First-principles data

formula; symmetry; case; theory; remark; result; experiment
Nb2Au3; I4/mmm; (110) surface, 4.1 Å film; HSEsol; -; electron work function 4.45 eV; -
ZnWN2; P63mc; at a temperature of 600 K; r2SCAN; -; "median mean free path Λ of thermal energy carriers 18 nm; thermal-conductivity-weighted median phonon group velocity 3.3 km/s; median phonon scattering time for heat-carrying modes 4.8 ps"; -
NdTiGe; P4/nmm; -; r2SCAN; -; "bare intraband plasma frequency ħω_p 2.89 eV; smallest eigenvalue of the unscreened plasma frequency tensor 2.37 eV; lowest plasmon energy 14.82 eV; opaque-surface solar absorptance α_sol 54 %; daylight transmittance of a 10 nm film 25 %; hyperbolic bandwidth 0.00 eV"; -
Rh2PdSi; P4/mmm; -; r2SCAN; -; "hyperbolic bandwidth 0.00 eV; mean imaginary dielectric constant ε₂ due to interband transitions at wavelengths of 800 to 2500 nm 36"; -
cotunnite-type calcium fluoride; -; -; r²SCAN, harmonic; -; "min ω_opt(Γ) (r2SCAN, < 0 if imaginary) 89 cm⁻¹; highest zone-centre mode frequency from r²SCAN, neglecting LO–TO splitting 426 cm⁻¹; r2SCAN frequency of the softest cell-doubling mode (imaginary shown as negative) 54 cm⁻¹; most negative vibrational frequency with the r2SCAN meta-GGA (0 if all frequencies are real) 0 cm⁻¹; ω_max (r2SCAN) 511 cm⁻¹; mean vibrational frequency from the r²SCAN functional 256 cm⁻¹"; CaF2 (fluorite, Fm-3m): highest zone-centre phonon = 320 cm⁻¹ (Raman spectroscopy)
MoMnB2; Amm2; -; r2SCAN; -; "normalized volume derivative of the magnetic moment, (V/M)(dM/dV) 1.45; bulk modulus of elasticity 254 GPa"; -
I-42d AgGaSe2(101) on I-42d MgGeP2(101), fit 2; -; -; r²SCAN+rVV10 with dielectric-dependent hybrid r²SCAN band edges; this method missed its lab check; CBO (AgGaSe2 − MgGeP2) -0.54 eV; -
SrAg5; F-43m; under 1.5 GPa; HISS; -; average DOS within approximately ±0.2 eV of the Fermi level 0.391 states/eV per atom; -
CaMgIrSn; Cmc21; -; r2SCAN; metallic, and in good metals electrons carry most of the heat; "K/μ 1.95; longitudinal sound velocity vL 4.03 km/s; shear wave velocity 2.23 km/s; average acoustic velocity 2.48 km/s; Debye temperature 264 K; minimum lattice thermal conductivity κ_min 0.60 W/mK"; -
potassium hydrogen selenite; P-1; at a temperature of 300 K; r2SCAN; -; 50% thermal conductivity accumulation frequency at 100 nm grain size 50 cm⁻¹; -
BaMg9Ga3; C2/m; -; r2SCAN; -; "Drude plasma energy ħΩ_p 4.74 eV; root mean square (RMS) electron velocity on the Fermi surface 7.58 ×10⁵ m/s; ρ0λ product 17.8 ×10⁻¹⁶ Ω m²; minimum plasma energy ħω_p 3.78 eV; largest principal plasma frequency 5.96 eV; resistivity × MFP along the best axis 12.8 ×10⁻¹⁶ Ω m²"; -
Cd4Al6MoO16; I-43m; -; r²SCAN with spin–orbit coupling; -; "spin splitting ΔEVB 0.00 meV; spin-orbit-induced spin splitting in the conduction band 0.00 meV"; -
Pd2Se3; R-3c; -; r2SCAN; -; "cell parameter a 6.479 Å; unit-cell edge length c 16.86 Å; theoretical density 7.311 g/cm³; average nearest-neighbor distance 2.541 Å; shortest interatomic distance d_min 2.541 Å"; -
Y3Fe4Ga4; I-42m; neutral Ga-on-Fe antisite, 33-atom cell; r2SCAN; -; "average outward relaxation of the first-neighbor shell around the defect 0.068 Å; displacement d_max of the most displaced host atom 0.252 Å"; -
Cu3VO6; P-1; -; r2SCAN; -; "maximum magnetic moment on an individual atom 0.91 μ_B; saturation magnetization 0.16 T; FM stabilisation energy against the most favourable competing order -43 meV per magnetic atom"; -
Zn2MnN3; Cmc21; -; r2SCAN; -; energy separation to the next valence band of the same spin 0.40 eV; -